Calculated properties

Crystal & Symmetry & Case & Method & Remark & Result & experiment \\
\hline
In(TeO3)Cl & P21/c & electrons & r²SCAN + spin-orbit coupling & - & Seebeck coefficient S at T = 600 K and doping concentration 1e+18 cm⁻³ -690 μV K⁻¹; Seebeck coefficient S at T = 600 K and doping concentration 1e+19 cm⁻³ -492 μV K⁻¹; Seebeck coefficient S at T = 600 K and doping concentration 1e+20 cm⁻³ -300 μV K⁻¹; Seebeck coefficient S at T = 600 K and doping concentration 1e+21 cm⁻³ -135 μV K⁻¹ & - \\
ordered RhCd0.5Hg1.5 & Cmmm, #65 & +1.5% uniaxial strain along [010] & r²SCAN & - & calculated electronic band gap 0.00 eV & - \\
Ba(OH)Br (barium hydroxide bromide) & Pnma, #62 & bromine interstitial, in the growth that favours it most & r²SCAN with HSE06 band edges & - & formation energy ΔEf with the Fermi level at the center of the bandgap 2.10 eV & - \\
In2Se3-tet on WTeSe & - & - & r²SCAN+rVV10 with HSE06 band edges & - & conduction band offset ΔEc (positive if lower in the bottom layer) -0.0538 eV & - \\
Pt9Zn2Sn & P4/mmm, #123 & - & r²SCAN & - & mean atoms-in-molecules (AIM) charge on Pt -0.32 e; mean atoms-in-molecules (AIM) charge on Zn 0.81 e; mean atoms-in-molecules (AIM) charge on Sn 1.24 e & - \\
SrCaAgGe & F-43m, #216 & - & r²SCAN & - & ε2^inter(3 eV) 10; ε2^inter(5 eV) 4.1 & - \\
Rb3Ca2Cl7 & I4/mmm, #139 & - & r²SCAN & - & modulus of rigidity 11 GPa; Young's modulus E 29 GPa & - \\
MnCoZn & P3m1 & - & r²SCAN & - & magnetic polarization J 1.57 T; spin polarization at the Fermi level -56 % & - \\
SiCl4 & I-43m & on the lattice of SiBr4 & M06-2X & - & calculated electronic band gap 9.76 eV & - \\
MgTi2VO6 & R3, #146 & at 600 K & r²SCAN+U & - & cubic anharmonic force as a percentage of the harmonic force at classical thermal displacements 22; percent of heat-carrying phonon scattering due to four-phonon processes 6; wave-like tunneling share of κL in percent 13 & - \\
Fe2Pt3Cu2 & Cmmm, #65 & - & r²SCAN & - & ε2^inter(0.5 eV) 66; ε2^inter(0.75 eV) 51; ε2^inter(1 eV) 38; ε2^inter(1.25 eV) 35; ε2^inter(1.5 eV) 30; ε2^inter(2 eV) 24 & - \\
α-NaHg & - & - & r²SCAN & - & V/N 25.0 Å³/atom & volume = 25.26 Å³/atom (diffraction) \\
Rb2MgTe2 & Ibam, #72 & - & HSE06 & - & calculated lowest direct bandgap 3.34 eV; calculated band gap with SOC 3.06 eV; calculated smallest same-k valence-to-conduction gap with SOC 3.08 eV & - \\
MgNi6In8 & R-3, #148 & - & r²SCAN & - & formation enthalpy -0.23 eV atom⁻¹ & - \\
MnFe2PtNi2 & P4mm, #99 & - & PBEsol+SOC & doubtful & total magnetic moment per atom 0.00 μB per atom & - \\
Sr2CoInO5 & Cmc21, #36 & - & r²SCAN+U & - & maximum integrated spin magnetization within an atomic sphere 2.75 μ_B; relative energy of the lowest-lying non-altermagnetic spin structure (lowest altermagnet taken as zero) -87 meV per magnetic atom & - \\
LaLuGa2O6 & Ibca & - & r²SCAN & - & calculated electronic band gap 3.68 eV & - \\
KCuCdF6 & Imma, #74 & - & r²SCAN & - & calculated electronic band gap 1.47 eV & - \\
film of copper diselenide on diamond(110) & - & - & r²SCAN & - & interfacial energy 4.13 J/m2 & - \\
ScZr3F15 & R-3c, #167 & at 300 K & r²SCAN & - & frequency at which the normalised accumulated lattice thermal conductivity reaches 50% 74 cm^-1; frequency at which the normalised accumulated lattice thermal conductivity reaches 90% 214 cm^-1 & - \\
LaTeBr & P4/nmm, #129 & on the lattice of LaTeCl & HSE06 & - & calculated electronic band gap 0.88 eV & - \\
CdHgSSe & P3m1 & - & HISS & - & calculated minimum vertical band gap 0.875 eV; orientationally averaged effective hole mass (harmonic average) 0.253 m0 & - \\
CaPd3Ti4O12 & Im-3, #204 & electrons & r²SCAN + spin-orbit coupling & The undoped crystal's own electrons and holes change the coefficient by 10 μV/K or more up to 10¹⁸ per cm³ at 600 K and up to 10¹⁹ at 900 K, and the second set's often at heavier doping and lower temperature too. Those values hang on the gap, and on giving electrons and holes the same relaxation time. r2SCAN usually makes a gap too narrow. HSE06 gives these bands a gap of 2.12 eV & Seebeck coefficient S at T = 900 K and doping concentration 1e+18 cm⁻³ -410 μV K⁻¹; Seebeck coefficient S at T = 900 K and doping concentration 1e+19 cm⁻³ -460 μV K⁻¹; Seebeck coefficient S at T = 900 K and doping concentration 1e+20 cm⁻³ -415 μV K⁻¹; Seebeck coefficient S at T = 900 K and doping concentration 1e+21 cm⁻³ -225 μV K⁻¹ & - \\
CoPt3 & P4/mmm & - & r²SCAN & - & magnetic polarization J 0.62 T; spin polarization at the Fermi level -44 % & CoPt3 (Pm-3m): saturation magnetisation = 0.377 T \\
PdGeSe4 & P2/m, #10 & - & vdW-DF-cx & - & electronic DOS in a window of about ±0.2 eV centered on the Fermi energy 0.302 states/eV per atom & - \\
Cd2Pb2SeS3 & C2, #5 & - & TASK & - & electron effective mass m* 0.20 m0 & - \\
SrPd2ZnGa & I-4m2 & - & PBEsol & - & electronic DOS in a window of about ±0.4 eV centered on the Fermi energy 0.438 states/eV per atom & - \\
CuCdAlTe3 & C2221, #20 & - & HSE06 & - & total magnetic moment per atom 0.00 μB per atom & - \\
Fe2As2O7 & C2/m, #12 & - & r²SCAN & doubtful: it relaxed to a cell whose proportions differ from the given one's by over 8% & lowest optical phonon frequency at Γ (imaginary shown as negative) -57.56 cm^-1 & - \\
WSi2C3 & P3m1, #156 & - & PET-OMAD-S (machine-learned potential) & - & V/N 11.1 Å³/atom & - \\
La2AgZn4Ga3 & P-4m2, #115 & - & r²SCAN & - & Vzz(La) 6.27 ×10²¹ V/m²; EFG asymmetry parameter η at the La site 0.54; La quadrupolar coupling magnitude 31.2 MHz; highest-frequency La NQR line 6.49 MHz; Vzz(Ag) -1.46 ×10²¹ V/m²; EFG asymmetry parameter η at the Ag site 0.00 & - \\
Ag/GaAs junction, Ag(110) on GaAs(110), with C_As at the interface & - & 2.2×10¹⁴ per cm² & r²SCAN & a lone dopant may differ; an idealized interface; this method failed its lab check on Si and Ge & ΦBn 0.77 eV; p-type Schottky barrier height 0.19 eV & - \\